monoclinic LaY3O6 (C2), O_i; HSE06 (remark: further charges may be stable); trap level E_t − E_v (0/2-): 1.85 eV; trap depth E_c − E_t (0/2-): 3.34 eV
NbW2SnS8 (P3m1), neutral W vacancy (site 2 of 2), 36-atom cell; rev-vdW-DF2; density of electronic states g(E) within roughly 0.4 eV on either side of the Fermi level: 0.278 states/eV per atom
tetragonal MgCd4Se5 (I-4); r2SCAN+rVV10 and r2SCAN; conduction-band Fröhlich electron–phonon coupling constant: 0.485; binding energy of the electron polaron: 13 meV; polaron-renormalized electron effective mass: 0.14 m_e; Fröhlich electron-phonon coupling parameter for holes: 1.20; polaron binding energy E_p (holes): 32 meV; effective mass of the hole polaron: 1.1 m_e
orthorhombic Fe6IrPt5 (Immm); r2SCAN; minimum iron–iridium bond distance d_min: 2.63 Å; minimum iron–platinum bond distance d_min: 2.64 Å
cubic HfFeRhIn (F-43m); PBEsol; density of electronic states g(E) within roughly 0.2 eV on either side of the Fermi level: 0.226 states/eV per atom; Fermi-surface average of v_F: 2.815 10⁵ m/s; modulus of rigidity (Hill average): 95.40 GPa; isotropic Young's modulus in the Voigt–Reuss–Hill (VRH) scheme: 245.4 GPa; second-order elastic constant C11: 301.4 GPa; second-order elastic constant C12: 136.0 GPa
tetragonal MoFe3Al6Si2 (P4/nmm); r2SCAN; D_calc: 5.12 g cm⁻³; ΔE vs. competing phases: 27 meV atom⁻¹; cohesive energy per atom: 4.49 eV per atom; electronic DOS g(E_F): 0.09 per eV per atom
Cu2CoF6 (C2/m); r2SCAN+U; K_0: 67 GPa
orthorhombic Rh2IrPt2 (Immm); r2SCAN; elastic modulus c11: 518 GPa; elastic modulus c12: 221 GPa; elastic modulus c13: 173 GPa; elastic modulus c22: 448 GPa; elastic modulus c23: 228 GPa; elastic modulus c33: 466 GPa
Fe3O5 (C2/c); r2SCAN+U; formation energy per atom: -1.5 eV per atom
orthorhombic SiO2 (Ibam); r2SCAN; V/N: 13 Å3/atom; vs experiment: SiO2 (P3121): volume 12.56 Å³/atom (diffraction)
tetragonal LaAs2O4I (P4/mmm); r2SCAN; density of electronic states g(E) within roughly 0.2 eV on either side of the Fermi level: 0.063 states/eV per atom
trigonal RbTbMo2O8 (P-3m1); HSE06 (remark: 4f levels left out); theoretical E_g: 5.5 eV